DFT results

Formula  Symmetry  System  Method  Remark  Result  lab value
Na4MoO2N2  P-1, triclinic  (2-21) face, top layer Na (out of Na4MoO2), then N, Na3MoO2 (out of Na4MoO2) and N, from the bulk band edges  DFT-r2SCAN  -  surface ionization energy 4.0 eV  -
Mg3BN3 (10-10) covered by Be (10-10)  -  -  r2SCAN+rVV10 with HSE06 band edges  this method failed a lab check: a barrier's change between two metals on one substrate  electron barrier 0.647 eV; hole barrier 1.93 eV  -
Ba3GeSe4  Pmn21, orthorhombic  -  DFT-HSE06  -  electronic permittivity 5.36; refractive index 2.32; birefringence 0.161; reflectance below the gap 0.157; electronic polarisability 38.7 Å³ per formula unit  -
ordered PbHf0.5Zr0.5O3  P1, triclinic  at 6 GPa  DFT-PBEsol  doubtful  mean distance to the nearest neighbour 2.112 Å  -
Gd2RhAu  Amm2, orthorhombic  -  DFT-r2SCAN  -  sizes of spin moments (with spin-orbit coupling, Gd) 7.09 μB; sizes of spin moments (with spin-orbit coupling, Rh) 0.17 μB; net spin moment (with spin-orbit coupling) 14.69 μB per formula unit  -
Sc3TiAs4  Cmmm, orthorhombic  -  DFT-r2SCAN  -  electrons per atom (filled shells, Sc 3d) 1.8; electrons per atom (filled shells, Ti 3d) 2.8; band centre from the Fermi level (filled shells, Ti 3d) -2.68 eV; electrons per atom (filled shells, As 4s) 1.6; band centre from the Fermi level (filled shells, As 4s) -11.27 eV; electrons per atom (filled shells, As 4p) 4.0  -
CF/PtTeS van der Waals heterostructure  -  -  HSE06 with r2SCAN's spin-orbit shift  -  computed lower sheet's gap 1.23 eV; computed upper sheet's gap 4.91 eV  -
Mn2Ru(CN)6  P-31m, trigonal  -  DFT-r2SCAN  -  vibrational free energy (50 K) 102 meV/atom; vibrational free energy (100 K) 101 meV/atom; vibrational free energy (200 K) 92 meV/atom; vibrational free energy (298 K) 76 meV/atom; vibrational free energy (600 K) -5 meV/atom; vibrational free energy (1000 K) -164 meV/atom  -
CeCoGe3  I4mm, tetragonal  -  DFT-r2SCAN  -  nearest neighbours (Co–Ge) 2.28 Å; nearest neighbours (Ce–Ge) 3.11 Å  -
Sr2Ru2BP2  C2/m, monoclinic  -  DFT-r2SCAN  -  shear modulus 44.8 GPa; Young's modulus 114 GPa; Poisson ratio 0.28; density 5.46 g/cm³; hydrostatic bulk modulus 83.8 GPa; universal anisotropy index 0.50  -
BaPdAg2Ga4  R-3m, rhombohedral  -  DFT-r2SCAN  -  interband ε2 (0.5 eV) 60; interband ε2 (0.75 eV) 38; interband ε2 (1 eV) 29; interband ε2 (1.25 eV) 19; interband ε2 (1.5 eV) 16; interband ε2 (2 eV) 18  -
bixbyite In2O3  Ia-3, cubic  C_O  DFT-r2SCAN  C_O(+6) may not be converged  metastable transition level above valence band (+6/+5) 0.59 eV  -
Zn7Cu  Fmmm  -3% biaxial strain in the (010) plane  DFT-HSE06  doubtful: the k-mesh, or the interpolation on it, may be too coarse  density of states within about 0.2 eV of the Fermi level 0.276 states/eV per atom  -
Cs4EuMg3F12  R-3m  -  DFT-r2SCAN  -  magnetisation 0.23 T  -
Co2Ag2Ni  I4mm, tetragonal  -  DFT-r2SCAN  doubtful: it relaxed to a cell whose proportions differ from the given one's by over 8%  volume 14 Å³ per atom  -
Sc3PdGa  Cmcm, orthorhombic  -  DFT-r2SCAN  -  plasma frequency 3.13 eV; rms Fermi velocity 3.64 ×10⁵ m/s; resistivity times mean free path 20.2 ×10⁻¹⁶ Ω m²; lowest plasma frequency 1.11 eV; highest plasma frequency 3.79 eV; resistivity times mean free path along best axis 14.1 ×10⁻¹⁶ Ω m²  -
Cd2Si2As3P  C2  -  r2SCAN with spin–orbit coupling  -  undoped conductivity over relaxation time (900 K) 0.0010 ×10¹⁸ per Ω m s  -
ZrPtGe  Pnma, orthorhombic  -  PET-OMAD-S (machine-learned potential)  -  volume 17 Å³ per atom  volume = 16.91 Å³/atom (295 K, diffraction)
Ti4Ru5In  P4/mmm, tetragonal  -  DFT-r2SCAN  -  bulk modulus 218 GPa  -
BiSbF7  P1, triclinic  -  r2SCAN+rVV10  -  electron self-trapping energy 1.94 eV; depth of the self-trapped electron's level 3.84 eV; self-trapping energy of an electron on a metal or metalloid 1.94 eV  -
hexagonal GaN  -  As_N-F_i  DFT-HSE06  As_N–F_i can rearrange into a lower defect  net spin moment (charge -1) 0 μB  -
InSb2Se  Cm, monoclinic  -  r2SCAN+rVV10  -  interband ε2 (0.5 eV) 29; interband ε2 (0.75 eV) 32; interband ε2 (1 eV) 22; interband ε2 (1.25 eV) 21; interband ε2 (1.5 eV) 25; interband ε2 (2 eV) 28  -
Sc2TiPt3  Immm, orthorhombic  -  DFT-r2SCAN  -  shear modulus 53.3 GPa; Young's modulus 143 GPa; Poisson ratio 0.35; density 11.4 g/cm³; hydrostatic bulk modulus 155 GPa; universal anisotropy index 0.51  -
Ca5ZnO6  C2/m, monoclinic  Li_Ca, site 4g at 0 0.34 0  r2SCAN with HSE06 band edges  -  unpaired electrons (charge +1) 0.00; unpaired electrons (charge 0) 1; unpaired electrons (charge -1) 0.00  -